First-principles data

bixbyite aluminum(III) oxide by HSE06 => calculated direct band gap 7.40 eV, mass density 3.88 g cm⁻³, energy relative to competing phases 37 meV/atom [experiment: Al2O3 (phase not stated): density 3.97 g/cm³ (fibre); Al2O3 (α (corundum), R-3c): band gap 9.0 eV (approximate value)]
CaRe2O8 [P-3m1] by HSE06 => calculated direct band gap 5.53 eV
dibismuth trisulfate [#15] by HSE06 => calculated direct band gap 5.61 eV, bandgap calculated with spin–orbit coupling (SOC) 4.50 eV, calculated minimum direct band gap with spin-orbit coupling 4.58 eV
β-divanadium pentoxide by r2SCAN+U => calculated direct band gap 2.20 eV [experiment: V2O5 (Pmmn): smallest direct gap 2.3 eV (powder, diffuse reflectance)]
Rb2AsBr5 [I4mm] by HSE06 => calculated direct band gap 3.60 eV, bandgap calculated with spin–orbit coupling (SOC) 3.28 eV
Al$_2$SiS [#122] by HSE06 => calculated direct band gap 2.15 eV, bandgap calculated with spin–orbit coupling (SOC) 1.75 eV
lithium orthogermanate [#63] by GW (G₀W₀@r2SCAN) => calculated direct band gap 7.69 eV, quasiparticle residue at the top of the valence band 0.79, quasi-particle pole strength at the conduction band bottom 0.85, bandgap calculated with spin–orbit coupling (SOC) 7.69 eV, calculated minimum direct band gap with spin-orbit coupling 7.69 eV
Hg$_2$KO$_2$I [#180] by r2SCAN+rVV10 => calculated direct band gap 2.45 eV, bandgap calculated with spin–orbit coupling (SOC) 1.99 eV
Ni$_6$S$_5$ [#36] by HSE06 => calculated direct band gap 0.60 eV
WAl$_2$SiON$_4$ [#186] by HSE06 => calculated direct band gap 1.87 eV
Ag2ZnBr4 [I-42m] by r2SCAN+rVV10 => calculated direct band gap 2.31 eV
Au$_2$SeCl$_2$ [#2] by HSE06 => calculated direct band gap 1.26 eV, bandgap calculated with spin–orbit coupling (SOC) 0.52 eV, calculated minimum direct band gap with spin-orbit coupling 1.27 eV